Simulation summary

Q: What does r2SCAN+rVV10 give for Br6 In3 K2 Rb1 (C2/m)?
A: The calculated bandgap is 2.85 eV.

Q: What does r2SCAN+U shifted to the HSE06 gap give for Ni2 O6 Sr1 Te1 (R3)?
A: The direct-transition absorption onset at α = 1 × 10⁴ cm⁻¹ is 4.17 eV, the calculated energy difference ΔE (absorption onset minus band gap) is 0.53 eV, the direct-transition absorption onset at α = 10 × 10⁴ cm⁻¹ is 4.38 eV, the α at 589 nm (direct transitions only) is 0.00 per μm and the ideal solar conversion efficiency of a 0.5 micron thick PV cell without phonon-assisted absorption is 0.0 %.

Task: estimate the HSE06 result for Rb4SrBr6 (R-3c).
Answer: calculated bandgap 5.49 eV

Q: What does HSE12+SOC give for Ba1 Cu2 Ge2 Y1 (P-3m1)?
A: The D(E) averaged from about 0.2 eV below to about 0.2 eV above EF is 0.339 states/eV per atom.

Task: estimate the r2SCAN+rVV10 result for C8H7FO3 (C2).
Answer: shear elastic modulus 6.0 GPa, Young's modulus 16.1 GPa, Poisson's coefficient ν 0.34, D_calc 1.57 g/cm^3, inverse volume compressibility 15.9 GPa and universal elastic anisotropy index 5.6

Task: estimate the r2SCAN+U result for Co1 Cs2 F12 Ni3 (C2/m).
Answer: Co local moment -3.14 μ_B

Q: What does r2SCAN give for Al3 Au1 La2 (Fmmm)?
A: The unscreened Drude plasma frequency ħω_p is 2.89 eV, the lowest of the three principal unscreened plasma energies is 2.43 eV, the energy of the lowest-lying plasmon is 12.66 eV, the absorptance averaged over the solar spectrum in the opaque limit is 46 %, the visible light transmittance of a 10 nm film is 30 % and the width of the hyperbolic frequency range is 0.00 eV.

Q: What does SevenNet-l3i5 (machine-learned potential) give for Br3 In2 Na1 (C2/m) (C2 atomic arrangement with 50% mixed pairs)?
A: The mean atomic volume is 34.9 Å³/atom.

Task: estimate the HSE06+SOC result for electrons in LiYbAlF6 (P-31c).
Answer: max. power factor/τ (T = 300 K) 3.0 ×10¹⁰ W/(m K² s), max. power factor/τ (T = 600 K) 9.2 ×10¹⁰ W/(m K² s) and max. power factor/τ (T = 900 K) 17 ×10¹⁰ W/(m K² s)

Task: estimate the r2SCAN+rVV10 result for Ca3CdSe4 (P4/mmm).
Answer: E_hull 33 meV atom⁻¹, cohesive energy 4.25 eV atom⁻¹ and D_calc 4.55 g/cm^3

Q: What does r2SCAN give for Sr2Au6Si3 (P-62m)?
A: The density of states at the Fermi energy including spin-orbit interaction is 0.44 per eV per atom.

Q: What does r2SCAN and r2SCAN+rVV10 give for BaY2Se4 (Pnma)?
A: The optical permittivity ε_opt is 6.17, the ionic dielectric constant is 8.05, the real part of the refractive index is 2.48, the birefringence δ is 0.069, the below-gap reflectance is 0.181 and the high-frequency polarizability α∞ is 30.3 Å³ per formula unit.

Task: estimate the r2SCAN result for Ag5 Ba1 (F-43m).
Answer: colour parameter L* 81, a* coordinate in CIELAB color space 3, CIE 1976 b* coordinate 6 and metric chroma C*ab 6

Task: estimate the r2SCAN result for Ca1 F5 Ga1 (C2/c).
Answer: static dielectric constant 6.4

Task: estimate the PBEsol result for Ag1 Ni1 Zn5 (P4/mmm).
Answer: B0 108 GPa

Task: estimate the r2SCAN+rVV10 result for Bi5 La6 Sn1 (C2/m).
Answer: first-neighbor distance r(La–Sn) 3.29 angstrom and first-neighbor distance r(La–Bi) 3.30 angstrom

Task: estimate the r2SCAN result for As1 Ir1 Te1 (P2_1/c).
Answer: average Bader volume of Ir 19.6 Å³, average Bader volume of As 18.3 Å³ and average Bader volume of Te 24.1 Å³

Q: What does r2SCAN give for Ge1 Ir1 Sn1 (F-43m)?
A: The first-neighbor distance r(Ir–Ge) is 2.67 angstrom and the first-neighbor distance r(Ir–Sn) is 2.67 angstrom.

Task: estimate the r2SCAN result for Y2Sc3Ni2 (C2/m).
Answer: elastic modulus c46 0.8 GPa

Task: estimate the r2SCAN+SOC result for As1 Bi2 H3 Sr3 Zn3 (R3).
Answer: average electron effective mass 0.08 m₀

Measurements on AgGaO2 (Pna21) find a volume of 13.59 Å³/atom (293 K, diffraction).
Q: What does a learned potential, at 300 K with vibrations, on a structure that the potential relaxed and DFT didn't give for α-AgGaO2 (R-3m)?
A: The vibrationally corrected equilibrium volume at 300 K (machine learning interatomic potential) is 11.92 Å³/atom.

Task: estimate the r2SCAN+SOC result for Ta1 Ti2 W5 (I4/mmm).
Answer: D(E) averaged from about 0.2 eV below to about 0.2 eV above EF 1.059 states/eV per atom

Task: estimate the rev-vdW-DF2 result for Ga1 S2 (R3m).
Answer: D_calc 3.07 g/cm^3 and energy relative to competing phases 335 meV atom⁻¹

Measurements on Rb3Sb2Br9 (P-3m1) find an optical gap of 2.48 eV (at an unstated temperature).
Q: What does HSE06 give for Rb3Sb2Br9 (P21/c)?
A: The calculated bandgap is 2.75 eV.

Q: What does r2SCAN give for Ti3Cu2 (P4/nmm)?
A: The Wulff-averaged surface energy is 2.075 J/m², the area fraction of the dominant facet family in the Wulff shape is 40 %, the flatness of the Wulff construction is 1.1, the crystal elongation from the Wulff construction is 1, the particle sphericity from the Wulff construction is 0.95 and the formation energy of a 5-nanometer particle is 0.128 eV atom⁻¹.

Task: estimate the r2SCAN result for Ca2 I1 K1 O6 (Pmn2_1).
Answer: K 3p orbital occupancy per atom 6.0, occupied K 3p band center relative to the valence band maximum -11.75 eV, I 5p orbital occupancy per atom 1.4, occupied I 5p band center relative to the valence band maximum -5.62 eV, O 2p orbital occupancy per atom 5.1 and occupied O 2p band center relative to the valence band maximum -1.93 eV

Task: estimate the r2SCAN+rVV10 result for Cs2KCmI6 (Fm-3m).
Answer: E_hull 54 meV atom⁻¹, cohesive energy 3.19 eV atom⁻¹, D_calc 4.34 g/cm^3, total magnetization 7 μB per formula unit and E_form (SOC) -1.632 eV atom⁻¹

Task: estimate the r2SCAN+rVV10 result for P213 CoSi(110) on P-4m2 InGaSb2(100) [zincblende (110)].
Answer: minimum interfacial distance 2.55 angstrom and interface dipole 0.92 eV

Task: estimate the HSE12s result for La1 Si3 (Pmmn).
Answer: mean atomic volume 19.6 Å³/atom

Task: estimate the r2SCAN result for NiAs-type TiS.
Answer: max. phonon frequency 381 1/cm, centroid of the phonon DOS 259 1/cm, Debye temp. (from avg. phonon frequency) 498 K, maximum phonon gap 0 1/cm, E_ZPE 48.3 meV atom⁻¹ and cv at 298 K 0.544 kJ/(kg K)

Task: estimate the PBEsol result for Ag1 F6 Fr2 Ga1 (Fm-3m) (+1.5% (111) biaxial strain, out-of-plane dimension fixed).
Answer: lowest zone-centre optic mode frequency (negative when imaginary) 54.27 1/cm

Q: What does r2SCAN give for Ta5Mo2 (C2/m)?
A: The EFG Vzz (Mo) is -1.41 ×10²¹ V/m², the Mo quadrupolar asymmetry parameter ηQ is 0.99, the magnitude of the Mo quadrupole coupling constant is 0.752 MHz and the highest pure quadrupole resonance frequency of molybdenum is 0.199 MHz.